PET-OMat-S (machine-learned potential) gives Hf2VN3 (Immm) a formation energy of -1.5 eV per atom.
In the lab, LaNi4Cu (P6/mmm) shows a formation enthalpy of -143.1 kJ/mol (298 K). r2SCAN predicts that LaNi4Cu (Cmmm) has a formation energy of -0.2 eV per atom.
r2SCAN gives orthorhombic Y4Zn5Si6 (Cmc21) a formation energy of -0.6 eV per atom.
BEEF-vdW predicts that triclinic BaK2GeSSe3 (P1) (remark: doubtful: it includes the strain energy of another functional's geometry) has a formation energy of -1.2 eV per atom.
In experiments on Sc5Ga3 (P63/mcm), the formation enthalpy is -475.2 kJ/mol (powder, 298 K, direct synthesis calorimetry). r2SCAN gives Sc5Ga3 (C2/m) a formation energy of -0.6 eV per atom.
r2SCAN gives cubic KLi4Cu3F12 (Im-3) a formation energy of -2.5 eV per atom.
HSE06 gives rhombohedral BaCuZnGa (R3m) a formation energy of -0.3 eV per atom.
r2SCAN gives cubic SrTl3 (Pm-3m) a formation energy of -0.3 eV per atom.
PET-MAD-S 1.6 (machine-learned potential) gives Pb2SnSSe2 (P-3m1) a formation energy of -0.6 eV per atom.
HSE06 gives tetragonal Ti3Mo5 (P-4m2) (remark: doubtful: it includes the strain energy of another functional's geometry) a formation energy of 0.0 eV per atom.
r2SCAN gives monoclinic Hf2CoGa3 (Cm) a formation energy of -0.5 eV per atom.
r2SCAN gives hexagonal Cr2CAs (P63/mmc) a formation energy of -0.1 eV per atom.